* C18H26Lu2N2O20 (space group P-1, No. 2): r2SCAN+rVV10 gap slope with pressure -71.1 meV/GPa, calculated gap slope with log volume 0.86 eV, calculated least direct gap slope with log volume 0.76 eV, hydrostatic bulk modulus 12.1 GPa
* CaLa2Te4 (space group I-42d, No. 122): r2SCAN+rVV10 gap slope with pressure -38.7 meV/GPa, calculated gap slope with log volume 1.88 eV, calculated least direct gap slope with log volume 1.46 eV, hydrostatic bulk modulus 48.5 GPa
* zinc silicate phase II: DFT-r2SCAN gap slope with pressure 35.6 meV/GPa, calculated gap slope with log volume -5.32 eV, calculated least direct gap slope with log volume -4.57 eV, hydrostatic bulk modulus 149 GPa
* ZnMnAs2O7 (space group P21/c): r2SCAN+U gap slope with pressure 7.0 meV/GPa, calculated gap slope with log volume -0.81 eV, calculated least direct gap slope with log volume -0.84 eV, log moment slope with log volume 0.03, hydrostatic bulk modulus 114 GPa
* Ag2Zn2TeO6 (space group C2/m, No. 12): DFT-r2SCAN gap slope with pressure 32.0 meV/GPa, calculated gap slope with log volume -2.07 eV, calculated least direct gap slope with log volume -1.36 eV, hydrostatic bulk modulus 64.7 GPa
* X2-scandium oxyorthosilicate (space group C2/c, No. 15): DFT-r2SCAN gap slope with pressure 16.4 meV/GPa, calculated gap slope with log volume -2.07 eV, calculated least direct gap slope with log volume -2.25 eV, hydrostatic bulk modulus 126 GPa
* C7H6S5 (space group P-1): r2SCAN+rVV10 gap slope with pressure -111 meV/GPa, calculated gap slope with log volume 1.24 eV, calculated least direct gap slope with log volume 0.83 eV, hydrostatic bulk modulus 11.2 GPa
* Ca2Mg5Si8O22F2 (space group C2/m, No. 12): DFT-r2SCAN gap slope with pressure 60.1 meV/GPa, calculated gap slope with log volume -4.99 eV, calculated least direct gap slope with log volume -4.99 eV, hydrostatic bulk modulus 82.9 GPa
* Na2BaPa2O7 (space group I4/mmm, No. 139): DFT-r2SCAN gap slope with pressure 5.6 meV/GPa, calculated gap slope with log volume -0.44 eV, calculated least direct gap slope with log volume -0.17 eV, hydrostatic bulk modulus 78.3 GPa
* BaMg2Al2N4 (space group Cm, No. 8): DFT-r2SCAN gap slope with pressure 2.6 meV/GPa, calculated gap slope with log volume -0.35 eV, calculated least direct gap slope with log volume -0.65 eV, hydrostatic bulk modulus 136 GPa
* zinc-blende GaN (space group F-43m): DFT-r2SCAN gap slope with pressure 34.2 meV/GPa, calculated gap slope with log volume -6.72 eV, calculated least direct gap slope with log volume -6.72 eV, hydrostatic bulk modulus 197 GPa; vs measured: pressure slope of the gap 43 meV/GPa (zincblende); GaN (hexagonal, P63mc): bulk modulus 188 GPa
* Li2VF6 (space group P4_2/mnm, No. 136): r2SCAN+U gap slope with pressure -6.4 meV/GPa, calculated gap slope with log volume 0.37 eV, calculated least direct gap slope with log volume 0.29 eV, log moment slope with log volume 0.06, hydrostatic bulk modulus 57.3 GPa
* Co2P3O10 (space group C2/c, No. 15): r2SCAN+U gap slope with pressure -30.1 meV/GPa, calculated gap slope with log volume 1.50 eV, calculated least direct gap slope with log volume 1.31 eV, log moment slope with log volume 0.02, hydrostatic bulk modulus 49.7 GPa
* θ-aluminum trifluoride: DFT-r2SCAN gap slope with pressure 60.7 meV/GPa, calculated gap slope with log volume -7.21 eV, calculated least direct gap slope with log volume -7.21 eV, hydrostatic bulk modulus 119 GPa; vs measured: AlF3 (R-3c): bulk modulus 53.06 GPa (powder, 295 K, diamond-anvil X-ray diffraction)
* BeCdGe2As4 (space group I-4, No. 82): DFT-r2SCAN gap slope with pressure 21.8 meV/GPa, calculated gap slope with log volume -1.48 eV, calculated least direct gap slope with log volume -4.44 eV, hydrostatic bulk modulus 68.1 GPa
* Sr7H12Br2 (space group P-6, No. 174): DFT-r2SCAN gap slope with pressure 35.1 meV/GPa, calculated gap slope with log volume -1.37 eV, calculated least direct gap slope with log volume -0.53 eV, hydrostatic bulk modulus 38.9 GPa
* C20H38N2O8 (space group P-1, No. 2): r2SCAN+rVV10 gap slope with pressure -65.8 meV/GPa, calculated gap slope with log volume 0.84 eV, calculated least direct gap slope with log volume 0.76 eV, hydrostatic bulk modulus 12.7 GPa
* Rb2PdF6 (space group P6_3mc, No. 186): DFT-r2SCAN gap slope with pressure -2.6 meV/GPa, calculated gap slope with log volume 0.06 eV, calculated least direct gap slope with log volume 0.02 eV, hydrostatic bulk modulus 24.7 GPa
* Cs2NaGdP2 (space group Ibam, No. 72): r2SCAN+rVV10 gap slope with pressure -28.6 meV/GPa, calculated gap slope with log volume 0.70 eV, calculated least direct gap slope with log volume 0.32 eV, log moment slope with log volume 0.01, hydrostatic bulk modulus 24.6 GPa
* CuVO4 (space group Imma, No. 74): r2SCAN+rVV10 gap slope with pressure 1.7 meV/GPa, calculated gap slope with log volume -0.13 eV, hydrostatic bulk modulus 75.0 GPa
* YCrSnO6 (space group Cc): r2SCAN+U gap slope with pressure -9.2 meV/GPa, calculated gap slope with log volume 1.32 eV, calculated least direct gap slope with log volume 1.20 eV, log moment slope with log volume 0.80, hydrostatic bulk modulus 143 GPa
* Mg2CrWO6 (space group P2_1/c, No. 14): r2SCAN+U gap slope with pressure 4.1 meV/GPa, calculated gap slope with log volume -0.80 eV, calculated least direct gap slope with log volume 0.03 eV, log moment slope with log volume 0.14, hydrostatic bulk modulus 196 GPa
* Cs2ZnRu(CN)6 (space group Fm-3m, No. 225): DFT-r2SCAN gap slope with pressure 17.3 meV/GPa, calculated gap slope with log volume -1.07 eV, calculated least direct gap slope with log volume -1.21 eV, hydrostatic bulk modulus 61.6 GPa
* Pb3Fe2(PO4)4 (space group P2_1/c, No. 14): r2SCAN+U gap slope with pressure 5.7 meV/GPa, calculated gap slope with log volume -0.47 eV, calculated least direct gap slope with log volume -0.55 eV, log moment slope with log volume 0.02, hydrostatic bulk modulus 81.9 GPa